Simulation summary

[r²SCAN] orthorhombic Lu6Ba4O13 (Iba2, orthorhombic): shear modulus = 56 GPa, Young's modulus = 144 GPa
[r²SCAN] orthorhombic RuNiSc (Imma, orthorhombic): shear modulus = 66.6 GPa, Young's modulus = 178 GPa, Poisson ratio = 0.33, density = 7.66 g/cm³, hydrostatic bulk modulus = 177 GPa, universal anisotropy index = 0.35
[r²SCAN] tetragonal Pd2ZrSc (P4/mmm, tetragonal): shear modulus = 29.0 GPa, Young's modulus = 81.0 GPa, Poisson ratio = 0.40, density = 7.97 g/cm³, hydrostatic bulk modulus = 129 GPa, universal anisotropy index = 0.92
[r²SCAN] rutile SnO2 (P42/mnm): shear modulus = 98.4 GPa, Young's modulus = 255 GPa, Poisson ratio = 0.30, density = 6.90 g/cm³, hydrostatic bulk modulus = 203 GPa, universal anisotropy index = 1.6; vs lab value: shear modulus 101.8 GPa (single crystal, average of measured elastic constants), Young's modulus 263 GPa (298 K), Poisson's ratio 0.291 (polycrystal, 293 K), density 6.95 g/cm³ (cassiterite, single crystal), bulk modulus 200 GPa (cassiterite, isothermal)